Computed values

- Pd2TlSe3 (P-3m1), Pb substituting for Tl, 1 in 6: r²SCAN (remark: doubtful: two programs disagree under PBEsol) c-axis lattice parameter 5.876 Å, ΔV/V (per-atom volumes) -1.097 %
- ScRhSnAl4 (P4/mmm), +1% biaxial strain in the (100) plane: r²SCAN c-axis lattice parameter 6.892 Å, ρ$_{calc}$ 4.904 g/cm^3, average nearest-neighbour interatomic distance 2.659 Å, distance from scandium to the closest atom in its first coordination shell 2.996 Å, maximum first-shell Sc–neighbour separation r$_{max}$ 3.033 Å, strain perpendicular to the (100) plane -0.486 %
- tetragonal GaPd$_{6}$W (P4/mmm, no. 123), ε$_{biax}$ = -2% in the (100) plane: r²SCAN c-axis lattice parameter 7.685 Å, ρ$_{calc}$ 12.73 g/cm^3, average nearest-neighbour interatomic distance 2.695 Å, distance from palladium to the closest atom in its first coordination shell 2.678 Å, maximum first-shell Pd–neighbour separation r$_{max}$ 2.792 Å, strain perpendicular to the (100) plane 2.215 %
- Ga2B2As3Sb (P3m1), -1% biaxial strain in the (10-10) plane: r²SCAN c-axis lattice parameter 12.59 Å, ρ$_{calc}$ 5.526 g/cm^3, average nearest-neighbour interatomic distance 2.227 Å, distance from antimony to the closest atom in its first coordination shell 2.495 Å, maximum first-shell Sb–neighbour separation r$_{max}$ 2.585 Å, strain perpendicular to the (10$\bar{1}$0) plane 0.732 %
- AgAl4 (R-3m), +2% uniaxial strain along [11-20]: r²SCAN c-axis lattice parameter 33.76 Å, ρ$_{calc}$ 4.382 g/cm^3, average nearest-neighbour interatomic distance 2.793 Å, distance from silver to the closest atom in its first coordination shell 2.798 Å, maximum first-shell Ag–neighbour separation r$_{max}$ 2.931 Å, average lateral strain -0.493 %
- tetragonal ordered Ta$_{0.5}$Nb$_{0.5}$Co$_{2}$Al$_{3}$ (I4/mmm, no. 139), ε$_{biax}$ = -0.5% in the (100) plane: r²SCAN c-axis lattice parameter 19.32 Å, ρ$_{calc}$ 7.196 g/cm^3, average nearest-neighbour interatomic distance 2.500 Å, distance from cobalt to the closest atom in its first coordination shell 2.430 Å, maximum first-shell Co–neighbour separation r$_{max}$ 2.461 Å, strain perpendicular to the (100) plane 0.387 %
- rhombohedral In$_{2}$MgO$_{6}$Zn$_{2}$ (R3m, no. 160), ε$_{biax}$ = +1% in the (11$\bar{2}$0) plane: r²SCAN c-axis lattice parameter 41.96 Å, ρ$_{calc}$ 5.649 g/cm^3, average nearest-neighbour interatomic distance 2.005 Å, distance from oxygen to the closest atom in its first coordination shell 1.940 Å, maximum first-shell O–neighbour separation r$_{max}$ 2.239 Å, strain perpendicular to the (11$\bar{2}$0) plane -1.013 %
- Cu2ZnGeTe4 (I-4), +0.5% biaxial strain in the (110) plane: r²SCAN c-axis lattice parameter 12.05 Å, ρ$_{calc}$ 5.883 g/cm^3, average nearest-neighbour interatomic distance 2.584 Å, distance from zinc to the closest atom in its first coordination shell 2.641 Å, maximum first-shell Zn–neighbour separation r$_{max}$ 2.646 Å, strain perpendicular to the (110) plane -0.337 %; vs observed: unstrained Cu2ZnGeTe4 (stannite, I-42m): density 6.067 g/cm³ (300 K, X-ray)
- monoclinic BaCeI$_{4}$ (C2/c, no. 15): PBEsol (remark: doubtful) c-axis lattice parameter 7.299 Å; vs observed: c = 7.352 Å (single crystal, single-crystal X-ray diffraction, on the paper's own axes)